We ran r2SCAN+rVV10 on CuY$_2$RbS$_4$ (Cmcm) and found that its bulk modulus B$_0$ is 61 GPa.
We ran PBEsol on LiRbSe (P4/nmm) and found that its bulk modulus B$_0$ is 24 GPa.
When Al$_2$PbC$_2$ (P-3m1) is calculated with SevenNet-l3i5 (machine-learned potential), the bulk modulus B$_0$ is 107 GPa.
When WSiC$_2$ (P3m1) is calculated with PBEsol, the bulk modulus B$_0$ is 235 GPa.
We ran PBEsol on rock-salt SnSe (Fm-3m) and found that its bulk modulus B$_0$ is 58 GPa. In the lab, SnSe (GeS-type orthorhombic (Phase I), Pnma) shows a bulk modulus of 39.8 GPa (powder, 300 K, EOS fit to synchrotron XRD P-V data).
When Cu$_2$LiSi (Fm-3m) is calculated with PBEsol, the bulk modulus B$_0$ is 118 GPa.
When rock-salt PbTe (Fm-3m) is calculated with r2SCAN, the bulk modulus B$_0$ is 44 GPa. In the lab, it shows a bulk modulus of 40.85 GPa (rock salt, single crystal, from stiffness constants).
When ScCdRbF$_6$ (F-43m) is calculated with r2SCAN, the bulk modulus B$_0$ is 75 GPa.
When zinc-blende SnC (F-43m) is calculated with PBEsol, the bulk modulus B$_0$ is 135 GPa.
We ran PBEsol on HfMoCN (P3m1) and found that its bulk modulus B$_0$ is 297 GPa.
We ran PBEsol on MgGeN$_2$ (P3m1) (under biaxial strain of +1.5% in the (0001) plane) and found that its bulk modulus B$_0$ is 124 GPa.
We ran PBEsol on rock-salt CsBr (Fm-3m) and found that its bulk modulus B$_0$ is 13 GPa. Measurements on CsBr (CsCl type, Pm-3m) find a bulk modulus of 15.5 GPa.